YPd9In2 (P4/mmm) by r2SCAN meta-GGA => field gradient Vzz (Y) -0.15 ×10²¹ V/m², field gradient's asymmetry (Y) 0.00, field gradient Vzz (In) -0.52 ×10²¹ V/m², field gradient's asymmetry (In) 0.00, quadrupole coupling size (In) 9.77 MHz, highest NQR line (In) 1.63 MHz
ordered Mg0.75Cd0.25O (No. 25) by r2SCAN meta-GGA => energy of formation -2.46 eV/atom
Zr3Ni2RhGa3 (No. 189) by r2SCAN meta-GGA => reflectance (450 nm) 52 %, reflectance (550 nm) 55 %, reflectance (633 nm) 50 %, reflectance (650 nm) 49 %
In4Te3N (No. 221) by r2SCAN meta-GGA => volume 26.6 Å³/atom
Sr11Au4In9 (No. 65) by r2SCAN meta-GGA => states at the Fermi level 0.40 per eV per atom
PrHo3S6 (P21/m), Pr vacancy, in the growth that favours it most by r2SCAN with HSE06 band edges (remark: further charges may be stable) => formation energy with Fermi level at valence band top (charge +1) 1.70 eV, formation energy with Fermi level at valence band top (charge -1) 2.95 eV, formation energy with Fermi level at valence band top (charge -3) 4.86 eV
LaPO4 (No. 88) by r2SCAN meta-GGA => shear modulus 43.3 GPa, Young's modulus 118 GPa; vs experiment: LaPO4 (P21/c): shear modulus 51 GPa (polycrystal), Young's modulus 151 GPa (polycrystal)
YPt5 (No. 65) by r2SCAN meta-GGA => interband ε2 (0.5 eV) 86, interband ε2 (0.75 eV) 57, interband ε2 (1 eV) 48, interband ε2 (1.25 eV) 32, interband ε2 (1.5 eV) 26, interband ε2 (2 eV) 23
Mg5(BO3)3F (No. 62), H(i) center by r2SCAN with HSE06 band edges => transition level above valence band (+1/-1) 4.11 eV, transition level below conduction band (+1/-1) 3.16 eV
Nb5Zn (No. 189) by r2SCAN meta-GGA (remark: without LO-TO splitting) => top optical phonon 232 cm-1
Si0.52Ca0.3Al0.18O1.61 glass by r2SCAN+rVV10 (remark: a learned potential made the glass) => density 2.676 g/cm³, Young's modulus 75.568 GPa, mean coordination of the cations 4.714, mean bond length 1.960 Å, formation energy -3.157 eV/atom
Ca2IrAuC (P4/mmm) by r2SCAN meta-GGA => mean Bader charge (Ca) 1.45 e, mean Bader charge (Ir) -0.51 e, mean Bader charge (Au) -1.10 e, mean Bader charge (C) -1.28 e
junction between Ga0.625In0.375As and Ga0.1875In0.8125P on a (110) Ga0.625In0.375As substrate by HSE06 + spin-orbit coupling => electron barrier from the first layer into the second 0.281 eV, hole barrier from the first layer into the second 0.464 eV, calculated first layer's gap 0.751 eV, calculated second layer's gap 1.50 eV
Li3GdSb2 (No. 164) by r2SCAN shifted to the HSE06 gap => calculated onset above band gap 0.77 eV, onset of direct absorption at 10 per μm 1.30 eV, direct absorption at 589 nm 41 per μm, efficiency of an ideal solar cell 0.5 μm thick by direct absorption 0.7 %
CsOH (No. 62), N(O) center, in the growth that favours it most by r2SCAN with HSE06 band edges => formation energy with Fermi level at valence band top (charge +1) 0.92 eV, formation energy with Fermi level at valence band top (charge 0) 2.29 eV, formation energy with Fermi level at valence band top (charge -1) 5.74 eV
ordered BeSnAs1.5P0.5(001) (No. 5), top layer half a layer of As, then Sn, from the bulk band edges by HSE06 hybrid DFT => surface electron affinity 3.57 eV
KIrS2 (R-3m) by SCAN => mean electron mass 0.41 m_e
MnFeB2 (Amm2), (010) surface, 8.7 Å film by MS-PBEl => net moment 1.07 μB/atom
Pd4Pt3Ag (No. 12) by r2SCAN meta-GGA => sizes of spin moments (with spin-orbit coupling, Pd) 0.00 μB, sizes of spin moments (with spin-orbit coupling, Pt) 0.00 μB, net spin moment (with spin-orbit coupling) 0.00 μB per formula unit
GdNiAl (No. 189) by DFT (PBEsol) => phonon-limited resistivity at 300 K 49.0 μΩ cm
ordered Hf0.25Ti0.75O2 (No. 13) by r2SCAN+U => volume 10.8 Å³/atom
CsB3S5 (No. 1) by BLYP+D3(BJ) (remark: doubtful) => hole mass (harmonic mean over directions) 2.191 m_e
LaY7O12(101) (No. 24), top layer O, then YO, Y2O2, YO, O and Y, from the bulk band edges by HSE06 hybrid DFT => surface ionization energy 5.80 eV
Zr3Sc3Ru2Au4 (No. 139) by DFT (PBEsol) => elastic constant C33 188.4 GPa, elastic constant C44 52.52 GPa, Poisson's ratio (Hill average) 0.362, longitudinal speed of sound in a polycrystal 4.407 km/s, transverse speed of sound in a polycrystal 2.051 km/s, elastic Debye temperature 261.4 K